Simulation summary

Q: What does r²SCAN+rVV10 give for Cu5O4F in P21/m?
A: The cell volume per atom is 12.2 Å³/atom.

Q: What does r²SCAN+rVV10 give for OsW2Te4 in P-1?
A: The cell volume per atom is 25.3 Å³/atom.

Q: What does r²SCAN give for Y2Ni3Si5 in Ibam?
A: The cell volume per atom is 14.9 Å³/atom.

Task: estimate the PET-OMAD-S+D3(BJ) (machine-learned potential) result for C8H8I4 in P21/c (+1% [010] uniaxial strain).
Answer: cell volume per atom 13.7 Å³/atom

Task: estimate the r²SCAN result for KYS2 in R-3m.
Answer: cell volume per atom 25.9 Å³/atom
As measured, it has a volume of 25.54 Å³/atom (293 K, diffraction).

Task: estimate the LDA result for HgMg2S2Te in P3m1.
Answer: cell volume per atom 26.1 Å³/atom

Task: estimate the HSE result for Fe15O16 in P1.
Answer: cell volume per atom 10.4 Å³/atom

Q: What does r²SCAN give for Ba2PtZn6 in P-3m1?
A: The cell volume per atom is 22.7 Å³/atom.

Task: estimate the r²SCAN result for NdRh2P2 in P4/nmm.
Answer: cell volume per atom 16.5 Å³/atom

Q: What does PET-OMat-S (machine-learned potential) give for TaNbFe4Pt2 in P4/mmm (1 + 1 superlattice)?
A: The cell volume per atom is 13.9 Å³/atom.

Q: What does r²SCAN+rVV10 give for Ni3RuSb3 in Cmcm?
A: The cell volume per atom is 16.2 Å³/atom.

Task: estimate the r²SCAN result for FeSi-type ZrSb.
Answer: cell volume per atom 22.8 Å³/atom

Task: estimate the PET-MAD-S 1.6 (machine-learned potential) result for Cd2BN2Cl in C2/c.
Answer: cell volume per atom 17.6 Å³/atom

Q: What does BLYP give for Sc6In2CN in P4/mmm?
A: The cell volume per atom is 19.0 Å³/atom.

Task: estimate the HSE06+D3 result for Ir4S3OCl4 in P3m1.
Answer: cell volume per atom 18.8 Å³/atom

Task: estimate the PET-OMat-S (machine-learned potential) result for ordered CuBS1.5Se0.5 in C2 (-1% (001) biaxial strain).
Answer: cell volume per atom 14.7 Å³/atom